Computed values

1. CoHf6Te2 (P-62m, No. 189): r²SCAN NN Hf–Co separation 2.55 Å, NN Hf–Te separation 2.95 Å
2. ScSbSeTe2 (C2/m, No. 12), two-dimensional crystal, thickness of 2 layers: HSE06+D3 surface electron affinity (EA) 4.0 eV
3. Ge3Si11C2 (P1, No. 1): r²SCAN D(E) averaged from about 0.4 eV below to about 0.4 eV above E_F 0.086 states/eV per atom
4. γ-TeO2 (P212121, No. 19), -2.4% strain applied along the [100] axis: r2SCAN+rVV10 calculated band gap E_g 3.5 eV [measured: unstrained TeO2 (P41212): band gap = 3.58 eV (powder, 295 K, diffuse reflectance)]
5. GeSi3C3Sn (Amm2, No. 38), substitutional B impurity at the C site (4-fold site), on 1 of 12 sublattice sites: r2SCAN-L D(E) averaged from about 0.4 eV below to about 0.4 eV above E_F 0.064 states/eV per atom
6. SrBa2Na3AsSb2 (Amm2, No. 38): HSE ΔH_f -1.0 eV per atom
7. GaRuVTa (F-43m, No. 216): r²SCAN per-atom electron population of the occupied Ga(4s) states 1.1, occupied Ga 4s band centre relative to E_F -7.85 eV, per-atom electron population of the occupied Ga(4p) states 2.5, occupied Ga 4p band centre relative to E_F -3.71 eV
8. C6H14ClNO3Zn (P-1, No. 2): r2SCAN+rVV10 magnitude of C_Q(Zn) 15.9 MHz, position of the highest-frequency peak in the zinc NQR spectrum 4.68 MHz, EFG tensor eigenvalue V_zz for Cl 9.73 ×10²¹ V/m², Cl-site field-gradient asymmetry parameter 0.01, magnitude of C_Q(Cl) 19.2 MHz, position of the highest-frequency peak in the chlorine NQR spectrum 9.61 MHz
9. Ir2RhW (Ama2, No. 40): r²SCAN intraband plasma frequency 4.55 eV, rms band velocity at the Fermi level 4.41 ×10⁵ m/s, bulk resistivity × electron mean free path 11.4 ×10⁻¹⁶ Ω m², min. plasma freq. 4.39 eV, highest plasma frequency ω_p in any direction 4.70 eV, figure of merit ρλ along the optimal transport axis 10.9 ×10⁻¹⁶ Ω m²
10. SnTi3C (Cmcm, No. 63): r²SCAN average Bader volume of Ti 11.4 Å3, average Bader volume of Sn 28.7 Å3, average Bader volume of C 14.1 Å3
11. ZrMgBa2S5 (Cmc21, No. 36), calculated at 300 K: r2SCAN+rVV10 κ_L ∥ a (within one 100 nm grain) 2.1 W m⁻¹ K⁻¹, lattice contribution to the thermal conductivity along b within one grain of size 100 nm 0.71 W m⁻¹ K⁻¹, κ_L ∥ c (within one 100 nm grain) 0.75 W m⁻¹ K⁻¹
12. SrBa5 (Cmmm, No. 65): r²SCAN intraband plasma frequency 1.80 eV, rms band velocity at the Fermi level 3.36 ×10⁵ m/s, bulk resistivity × electron mean free path 54.0 ×10⁻¹⁶ Ω m², min. plasma freq. 1.34 eV, highest plasma frequency ω_p in any direction 2.00 eV, figure of merit ρλ along the optimal transport axis 44.5 ×10⁻¹⁶ Ω m²
13. GaCr6Ge (Pm-3, No. 200), under biaxial strain of +1.2% in the (001) plane: r²SCAN mean atomic volume 12 Å³ per atom
14. BAs, interstitial Sb diffusion, zinc-blende, 1+ charge state: HSE (remark: this method missed its lab check) migration energy E_m for 3D transport 3.21 eV
15. NiCu2TeO6 (I212121, No. 24): r2SCAN+U calculated min. direct gap 1.08 eV, calculated SOC-corrected band gap 0.96 eV
16. In2Mg3O6 (R3m, No. 160): r²SCAN (remark: doubtful) hole conductivity effective mass (directional harmonic mean) 2.453 m₀
17. CdBr2 (Fm-3m, No. 225): optB88-vdW calculated band gap E_g 0.2 eV [measured: CdBr2 (R-3m): band gap = 4.5 eV]
18. Ba3Zr2O7 (I4/mmm), interstitial Zr, in the growth that favours it most: r2SCAN with HSE06 band edges (remark: further charges may be stable) E_f(q = +4, E_F = E_VBM) -9.79 eV, E_f(q = +3, E_F = E_VBM) -5.77 eV
19. CoY2RaO5 (Immm, No. 71): r2SCAN+U ΔH_f -3.1 eV per atom
20. Pd2RhTi (P4/mmm, No. 123): r²SCAN (remark: metallic, and in good metals electrons carry most of the heat) Pugh's ratio B/G 2.18, speed of sound (longitudinal) 5.76 km/s, sound velocity v_T (shear mode) 3.08 km/s, average sound velocity 3.44 km/s, Θ_D 420 K, κ_ph,min 1.1 W m⁻¹ K⁻¹
21. hexagonal Gd2O3 (P-3m1, No. 164), under biaxial strain of +1.6% in the (11-20) plane: HSE (remark: doubtful: the k-points may have missed a band edge, or a crossing of bands) calculated band gap E_g 5.5 eV [measured: unstrained Gd2O3 (bixbyite, Ia-3): band gap = 5.3 eV]
22. Cu5RhNi2 (Pbam, No. 55): r²SCAN interband ε_2 averaged over 800–2500 nm 67
23. TlFrIBr (P2/m, No. 10): HSE FrTlBr2–FrTlI2 mixing energy (R-3m endmembers as reference) 13.48 meV/atom
24. MnSr2TlO5 (P4/mmm, No. 123): r2SCAN+U shifted to the HSE06 gap refractive index perpendicular to the c axis at 589 nm 2.38, index of refraction along c at a wavelength of 589 nm 2.78
25. (11-1)-oriented C22H24CuN4O4 surface (P-1, No. 2), terminated by O (out of CONH), with a half-occupied layer of C2O2H4, 2 C, CH3, CNH (out of CONH) and CH beneath: r2SCAN+rVV10 surface energy per unit area 0.3 J m-2
26. V2MgO3 (P-3m1, No. 164): r2SCAN+U magnetic moment 0.0 Bohr magnetons per atom
27. BaMg2MnTe4 (Cmcm): r2SCAN+rVV10 electron effective mass for density of states calculations 1.5 m₀, CB effective density of states at 300 K 4.4e+19 per cm³, E(next same-spin CB) − E(lowest CB) 0.00 eV, m_h 0.93 m₀, m_h* (DOS) 1.2 m₀, effective density of states in the valence band at 300 K 3.4e+19 per cm³
28. Pb3Sn2Se3Te2 (R-3m, No. 166): r2SCAN-L calculated smallest valence-to-conduction band gap at the same k-point 0.373 eV
29. R-3m RbYS2 (10-14)/Cmce FeSi2 (201): r2SCAN+rVV10 with HSE06 band edges band offset VBM(RbYS2) − VBM(FeSi2) -1.69 eV, band offset CBM(RbYS2) − CBM(FeSi2) -0.0897 eV
30. ZnIr2B (P63/mmc, No. 194): r²SCAN unscreened free-carrier plasma energy ħω_p 7.55 eV, unscreened plasma energy (minimum over polarisation directions) 7.11 eV, energy of the lowest-lying plasmon 17.80 eV, solar absorptance of an opaque sample 33 %, T_vis of a 10 nm film 22 %, width of the hyperbolic region 0.00 eV
31. CuRhZrMg (F-43m, No. 216): r²SCAN unscreened free-carrier plasma energy ħω_p 5.16 eV, energy of the lowest-lying plasmon 13.08 eV, solar absorptance of an opaque sample 42 %, T_vis of a 10 nm film 34 %, interband ε_2 averaged over 800–2500 nm 28
32. GaPtBa2 (R3m, No. 160): optB86b-vdW D_calc 6.11 g/cc, decomposition energy (negative if stable) 24 meV/atom, density of states at the Fermi level 1.12 per eV per atom